Measured properties

composition, source, unit-cell volume [Å³]
"Ba3Te2O9 (P63/mmc, Z = 2, powder, X-ray and neutron diffraction)", measured, 425
"Ba2Mn2Sb2O (P63/mmc, 14 atoms per cell)", measured, 385
"NpSb (NaCl type, Fm-3m, 8 atoms per cell)", measured, 244
"ThCoSi (I41md, 12 atoms per cell, polycrystal)", measured, 233
"AgBr (Fm-3m, Z = 4)", measured, 192
"Ca3Fe2(SiO4)3 (andradite, Ia-3d, 160 atoms per cell)", measured, 1740
"K2Mo2P2O11 (Pbcn, 68 atoms per cell, diffraction)", measured, 905
"K2ReBr6 (K2PtCl6 type, Fm-3m, 36 atoms per cell)", measured, 1120
"(NH4)2SiF6 (Fm-3m, Z = 4, 298 K, powder X-ray diffractometer)", measured, 592
"ZrN (rock salt, Fm-3m, Z = 4)", measured, 98
"Cs3UC5S5N5O2 (Pnma, Z = 4, diffraction)", measured, 2090
"Nd (P63/mmc, 2 atoms per cell, diffraction)", measured, 68
"Gd2Ti2O7 (pyrochlore, Fd-3m, 88 atoms per cell, powder, quoted from literature)", measured, 1050
"Cs (bcc, Im-3m, 2 atoms per cell, 293 K)", measured, 232
"FeCo2Ge (Fm-3m, 16 atoms per cell)", measured, 189
"La2InCu2 (P4/mbm, Z = 2, diffraction)", measured, 244